Simulation summary

r²SCAN with HSE06 band edges predicts that a lithium-on-zinc substitution (Li_Zn) in smithsonite (ZnCO3) (remark: further charges may be stable) has an emission FWHM at 300 K for electron capture in charge state 0 of 0.76 eV. r2SCAN meta-GGA gives monoclinic BaRhSn in P21/c a Re(ε) at 633 nm of 0.73 and an imaginary part of the dielectric constant at a wavelength of 633 nm of 13. HSE06 hybrid DFT predicts that graphitic ZnO has a theoretical lowest direct bandgap of 2.757 eV. Experimentally, ZnO (adamantine, P63mc) has a band gap of 3.3 eV (300 K). HSE06+D3 gives an atomically thin sheet of orthorhombic WSTe in Pmma (layer count 1) an energy of cleavage of 0.36 J/m^2. DFT-LDA gives Mg2Ni in Fm-3m an average volume per atom of 17.9 Å^3/atom. In experiments on Mg2Ni (P6222), the volume is 17.25 Å³/atom (diffraction). PET-MAD-S 1.6+D3(BJ) (machine-learned potential) gives 3R-MoS2 in R3m (remark: without LO-TO splitting) a maximum zone-center phonon frequency (no LO-TO splitting) of 439 cm^-1. In the lab, MoS2 (P63/mmc) shows a highest zone-centre phonon of 470 cm⁻¹ (300 K, infrared reflectivity). r²SCAN+rVV10 predicts that hexagonal Ni2Co2Se5 in P63/mmc has an E_exf per unit area of 40.0 meV/Å² and an E_exf (no vdW term) of 16.1 meV/Å². r²SCAN+rVV10 gives Ca2LaY5Te8 in R-3m a hyperbolic window width ΔE of 0.00 eV, a chroma C* of 16, a CIE 1976 lightness (L*) of 44, a CIELAB red–green component of 14, a yellowness (b*) of -7 and a minimum ħω_p over polarizations of 2.33 eV.